Simulation summary

formula, space group, system, theory, remark, enthalpy of formation [eV per atom], lab value
NbRuZn2, #123, -, DFT-HSE06, -, -0.11, -
Zr3Sb, #221, -, rev-vdW-DF2, -, -0.43, -
Ni5Pd7, C2/m, -, DFT-r2SCAN, -, 0.01, -
RbKNb2O6, Amm2, 2 + 2 superlattice, SevenNet-l3i5 (machine-learned potential), -, -2.41, -
TiPdCu, I4mm, -, DFT-HSE06, doubtful: it includes the strain energy of another functional's geometry, -0.50, -
Zn4(P2Se6)3, #12, -, r2SCAN+rVV10, -, -0.28, -
Ta4InSnC2, P-6m2, -, WC, doubtful: it includes the strain energy of another functional's geometry, -0.44, -
FeRh5Zn4, P4/mmm, -, DFT-r2SCAN, -, -0.42, -
Cu4HgO5, I4/m, -, MACE-MPA-0 (machine-learned potential), -, -0.44, -
AuInPd2, #123, -, N12, -, -0.42, -
Mn3Si2Se6, P-31c, -, r2SCAN+rVV10, -, -0.71, -
TaNbO5, Pnma, -, DFT-r2SCAN, -, -2.90, -
Rb2MgMnH6, P-3m1, -, DFT-r2SCAN, -, -0.26, -
Cd8Os3Nb5O28, #166, -, DFT-r2SCAN, -, -1.93, -
Ru2Ni, #12, -, DFT-PBEsol, -, 0.16, -
CaTaN2, #166, -, PET-MAD-S 1.6 (machine-learned potential), -, -1.46, "formation enthalpy = -643.7 kJ/mol (powder, high-temperature oxide melt drop solution calorimetry)"
SrBePH, #156, -, DFT-r2SCAN, -, -0.87, -
Ba2HfSe4, #139, -, r2SCAN+rVV10, -, -2.04, -
TlAgBi2SnSe2S3, P3m1, -, r2SCAN+rVV10, -, -0.40, -
SrCaSeS, #160, -, r2SCAN+rVV10, -, -2.41, -
RbCrGe2Cl8, P-3, -, r2SCAN+U+rVV10, -, -1.28, -
Ba2In3GaO8, #143, -, revTPSS, doubtful: it includes the strain energy of another functional's geometry, -1.82, -
RuIrO4, Cmmm, -, DFT-HSE06, -, -0.88, -
TiIr4Al3, #139, -, DFT-r2SCAN, -, -1.04, -
C5H13Cl3N2Zn, #4, -, optB88-vdW, doubtful: it includes the strain energy of another functional's geometry, -0.49, -
Zr4MoC5, #166, -, DFT-r2SCAN, -, -0.78, -
Mn3NpO6F2, #12, -, r2SCAN+U, -, -2.48, -
TaSn2, #181, -, DFT-r2SCAN, -, 0.14, -
K2GeS6O21, P-3, -, DFT-r2SCAN, -, -1.50, -
1T-VSe2, -, -, r2SCAN+rVV10, -, -0.85, -
Cs2NpBr6, #225, -, r2SCAN+rVV10, -, -1.94, formation enthalpy = -1682.3 kJ/mol (298.15 K)
HgCd4S3Se2, Imm2, -, MS-PBEl, doubtful: it includes the strain energy of another functional's geometry, -0.48, -